First-principles data

With r2SCAN+rVV10, we obtain for P63/mmc PtSb(10-10) on P-3m1 MgO2H2(0001) (remark: this method failed a lab check: work of separation) a work of separation of 0.290 J/m². Calculations on Sr₂Ni₃IrAs₄ [P4̄m2] with r2SCAN meta-GGA yield a shear modulus of 51.1 GPa, a Young's modulus of 132 GPa, a Poisson ratio of 0.29, a density of 7.98 g/cm³, a hydrostatic bulk modulus of 105 GPa and a universal anisotropy index of 0.23. Calculations on a vacancy of Ga next to interstitial H in zinc-blende GaSb [F-43m] with HSE06 hybrid DFT (remark: the host may rearrange around H_i(-1)) yield a binding energy (positive if they attract) (Fermi level at the conduction band's bottom) of 1.03 eV. With r2SCAN+rVV10 shifted to the HSE06 gap, we obtain for Ag₂Te₂O₅ [Ima2] an onset of direct absorption at 1 per μm of 3.42 eV, a theoretical onset above band gap of 0.31 eV, an onset of direct absorption at 10 per μm of 3.95 eV, a direct absorption at 589 nm of 0.00 per μm and an efficiency of an ideal solar cell 0.5 μm thick by direct absorption of 1.4 %. Calculations on MgCoTe₃ [Pmn2₁] with r2SCAN+rVV10 yield a volume of 24.0 Å³/atom. With r2SCAN+rVV10 with HSE06 band edges, we obtain for the rhombohedral GaF₃(011̄2)/HfO₂(010) [Pbca] interface a valence offset (film less substrate) of -2.17 eV and a conduction offset (film less substrate) of -0.414 eV. Calculations on Ag₂ZnSiTe₄ [I4̄2m] with r2SCAN+rVV10 yield a lattice thermal conductivity along a at 300 K by the Boltzmann equation in r2SCAN of 1.37 W/(m K), a lattice thermal conductivity along b at 300 K by the Boltzmann equation in r2SCAN of 1.37 W/(m K), a lattice thermal conductivity along c at 300 K by the Boltzmann equation in r2SCAN of 0.91 W/(m K), a free path beyond which half of the heat is carried at 300 K by the Boltzmann equation in r2SCAN of 13.8 nm, a mean lattice thermal conductivity with one isotope of each element at 300 K by the Boltzmann equation in r2SCAN of 1.24 W/(m K) and a share of the heat-carrying phonons' scattering that is by four-phonon collisions at 300 K by the Boltzmann equation in r2SCAN of 23.0 %. With DFT (PBEsol), we obtain for ScIr₂AuB₂ [Cmmm] a lowest optical phonon at the zone centre (negative if imaginary) of -47.64 cm⁻¹. With HSE06 with spin-orbit coupling where it matters, averaged at 300 K, over all directions, we obtain for CuGa₂AsTe₂ [I4̄m2] a mean hole mass in HSE06 of 0.35 mₑ. Experimentally, NdRu3B2 (P6/mmm) has a volume of 13.32 Å³/atom (diffraction). Calculations on NdRu₃B₂ [P6/mmm] with r2SCAN meta-GGA yield a volume of 13.4 Å³/atom. Calculations on a Lu–Ba defect pair (LuHf–BaHf) in monoclinic hafnium dioxide [P2₁/c] with HSE06 hybrid DFT (remark: the host may rearrange around Ba_Hf–Lu_Hf(-1)) yield a net spin moment (charge -1) of 0 μB. Calculations on Ba₂Lu₂O₅ [P4/mmm] with r2SCAN meta-GGA yield a shear modulus of 31.8 GPa, a Young's modulus of 86.6 GPa, a Poisson ratio of 0.36, a density of 7.57 g/cm³, a hydrostatic bulk modulus of 102 GPa and a universal anisotropy index of 7.3.